DFT results

According to r2SCAN meta-GGA, KRu2O6 (space group P-31m) has a Bader partial charge averaged over K sites of 0.90 e, a Bader partial charge averaged over Ru sites of 2.17 e and a Bader partial charge averaged over O sites of -0.87 e.

At the EAM (force field) level, AgW (space group Pm-3m, No. 221) shows a volume of 16.5 Å3/atom.

According to DFT-LDA, Cu3CdS3Se (space group Pmm2, No. 25) (remark: doubtful: it includes the strain energy of another functional's geometry) has an E_form of -0.30 eV atom⁻¹.

According to r2SCAN, with HSE06's ε∞, V3Sc2O8 (space group C2/m, No. 12) has a maximum zone-center phonon frequency with LO-TO splitting of 828 cm^-1.

According to r2SCAN meta-GGA, Ba9Ge3N2 (space group P-3m1, No. 164) has a Fermi-level DOS projected onto Ba 5d orbitals (per eV per Ba atom) of 0.14, a Fermi-level DOS projected onto Ge 4s orbitals (per eV per Ge atom) of 0.002, a Fermi-level DOS projected onto Ge 4p orbitals (per eV per Ge atom) of 0.11 and a Fermi-level DOS projected onto N 2p orbitals (per eV per N atom) of 0.10.

According to r2SCAN meta-GGA, CrRb2H5 (space group P4/mmm, No. 123) has a largest sphere-integrated spin magnetisation of 2.20 Bohr magnetons.

According to r2SCAN meta-GGA, Al3Mo (space group C2/m, No. 12) (at 300 K) (remark: metallic, and in good metals electrons carry most of the heat; the lattice part leaves out scattering by electrons, so may be too high) has a κ_lat of 11 W/m·K, a lattice thermal conductivity without isotope scattering of 12 W/m·K, a lattice thermal conductivity at a grain size of 100 nm of 7.7 W/m·K, a phonon thermal diffusivity of 4.8 mm²/s, a C_V of 2.39 MJ/(m³ K) and a heat-capacity-weighted anharmonic phonon linewidth as a percentage of frequency of 0.67.

According to r2SCAN meta-GGA, Ni9Ta2Mg (space group P4/mmm, No. 123) has a ρλ along the worst axis of 78.1 ×10⁻¹⁶ Ω m².

According to GGA-PBEsol, the (110) surface of Ti5Mn4Cu (space group P4/mmm) (4.2 Å film) has a DOS near E_F (about ±0.2 eV) of 1.205 states/eV per atom, a spin polarisation near the Fermi level of -26.90 % and a max. atomic spin moment m_s of 1.960 Bohr magnetons.

At the r2SCAN meta-GGA level, CrVAs2 (space group Pmc2_1, No. 26) shows a slope of ln(magnetic moment) vs. ln(volume) of 0.95 and a bulk modulus of 94.3 GPa.

At the HSE06 hybrid DFT level, a vacancy on the sulfur sublattice (V_S) in ZrOS (space group P2_13, No. 198) (remark: further charges may be stable) shows an ε(2+/+) − E_v of 2.23 eV, an E_c − ε(2+/+) of 1.31 eV, an ε(+/0) − E_v of 2.63 eV and an E_c − ε(+/0) of 0.91 eV.

According to r2SCAN+rVV10, ZnBa2P2 (space group Cmc2_1, No. 36) (remark: without LO-TO splitting) has a highest-frequency Γ mode without LO–TO splitting of 286 cm^-1.

According to r2SCAN meta-GGA, ScLuO2 (space group R-3m, No. 166) has an E_form of -3.14 eV atom⁻¹.

According to r2SCAN+rVV10 with HSE06 band edges, the MoTe2/GeH vdW heterojunction (remark: this method failed a lab check: barrier for holes) has a VBO (GeH − MoTe2) of -0.030 eV.

At the r2SCAN+rVV10 level, YLaAsS (space group R3m, No. 160) shows an elastic constant C11 of 148 GPa, an elastic constant C12 of 43.0 GPa, an elastic constant C13 of 61.6 GPa, an elastic constant C33 of 129 GPa, an elastic constant C44 of 71.1 GPa and an elastic constant C14 of 24.2 GPa.

According to r2SCAN meta-GGA, PtRhSc2 (space group P4/mmm, No. 123) has a modulus of rigidity of 42.7 GPa, a Young's modulus of 117 GPa, a Poisson's ratio (μ) of 0.37, a crystallographic density D_x of 9.40 g cm⁻³, a bulk modulus of 151 GPa and a universal anisotropy index A^U of 0.62.

According to r2SCAN+U, Rb2FeCl2F2 (space group C2/m) has an effective density of states for holes at T = 300 K of 2.3e+21 cm^-3, a ΔE to next VB (same spin) of 1.78 eV and an energy distance to the opposite-spin VBM of 0.91 eV.

According to r2SCAN meta-GGA, Rh2Ni3Se8 (space group C2/m, No. 12) has a volume of 18.5 Å3/atom.

According to HSE06 hybrid DFT, a substitutional lead impurity at the tin site (Pb_Sn) (site 1 of 2) in Sn5La8P (space group I-4, No. 82) (1 in 10) has a ΔE_sub of 0.24 eV.

At the HSE06 hybrid DFT level, AlAgP2S6 (space group Fdd2, No. 43) shows a theoretical bandgap of 3.14 eV.

At the HSE06 hybrid DFT level, C on O's site next to interstitial Cu in monoclinic HfO2 (space group P21/c) (remark: a level of C_O–Cu_i may be missing) shows a net magnetic moment of the defect with charge 0 of 1 Bohr magnetons and a net magnetic moment of the defect with charge -1 of 0 Bohr magnetons.

At the r2SCAN shifted to the HSE06 gap level, Na5CuO2(CO3) (space group Pmm2) shows a photon energy hν at the 1 per micron onset of direct absorption of 3.79 eV, a theoretical absorption onset relative to the band gap of 0.54 eV, a photon energy hν at the 10 per micron onset of direct absorption of 4.90 eV, a direct-transition absorption coefficient α(589 nm) of 0.00 per μm and an ideal solar conversion efficiency of a 0.5 micron thick PV cell without phonon-assisted absorption of 0.5 %.

According to r2SCAN meta-GGA, TaOsCsO6 (space group Imma, No. 74) has a Cs 5p orbital occupancy per atom of 6.0, a DOS-weighted average of E − E_F over occupied Cs 5p states of -7.73 eV, an Os 5d orbital occupancy per atom of 5.0, a DOS-weighted average of E − E_F over occupied Os 5d states of -5.50 eV, a Ta 5d orbital occupancy per atom of 2.3 and a DOS-weighted average of E − E_F over occupied Ta 5d states of -5.02 eV.

At the r2SCAN+U level, Ga4Mn3CaO12 (space group Im-3, No. 204) shows a real part ε_1 of the complex permittivity for 633 nm light of 4.0 and a dielectric loss factor ε″ at 633 nm wavelength of 0.30.

According to PET-OMat-S (machine-learned potential), AlCo2Sc (space group Fm-3m, No. 225) has an E_form of -0.50 eV atom⁻¹.

According to r2SCAN with HSE06 band edges, a substitutional magnesium impurity at the lanthanum site (Mg_La) in GaLaSr2O5 (space group Fmmm, No. 69) (in the growth that favours it most) has a formation energy with the Fermi level at midgap of 0.28 eV.

At the r2SCAN with spin–orbit coupling level, electrons in Sn2MgLa6S14 (space group P3, No. 143) shows a (S²σ/τ)_max at T = 300 K of 11 ×10¹⁰ W/(m K² s), a (S²σ/τ)_max at T = 600 K of 15 ×10¹⁰ W/(m K² s) and a (S²σ/τ)_max at T = 900 K of 18 ×10¹⁰ W/(m K² s).

According to HSE06 hybrid DFT, Nb3KO8 (space group Pmmn, No. 59) has a volume of 15.6 Å3/atom. When Nb3KO8 (Cmcm) is measured, the volume is 14.91 Å³/atom (diffraction).

At the r2SCAN meta-GGA level, the 119Sn Mössbauer spectrum of SnTi3Y4O14 (space group R-3m, No. 166) shows a chemical isomer shift of tin relative to SnO2 or CaSnO3 of 0.12 mm/s, a quadrupole splitting ΔE_Q of Sn of -0.78 mm/s, a V_zz(Sn) of 9.43 ×10²¹ V/m² and an EFG asymmetry parameter η at the Sn site of 0.00.

At the r2SCAN with HSE06 band edges level, the copper self-interstitial (Cu_i) in Cu2O3 (space group Fdd2, No. 43) (remark: further charges may be stable) shows an E_c − ε(3+/2+) of 1.01 eV.

At the r2SCAN meta-GGA level, PdSrLiAs2 (space group I-4m2, No. 119) shows a shortest As–As distance of 2.52 Å, a distance between the nearest lithium and arsenic atoms of 2.57 Å, a distance between the nearest palladium and arsenic atoms of 2.57 Å and a distance between the nearest strontium and arsenic atoms of 3.29 Å.

At the HSE06 with spin–orbit coupling level, electrons in MgPt(BO3)2 (space group R-3) shows a (S²σ/τ)_max at T = 300 K of 29 ×10¹⁰ W/(m K² s), a (S²σ/τ)_max at T = 600 K of 32 ×10¹⁰ W/(m K² s) and a (S²σ/τ)_max at T = 900 K of 29 ×10¹⁰ W/(m K² s).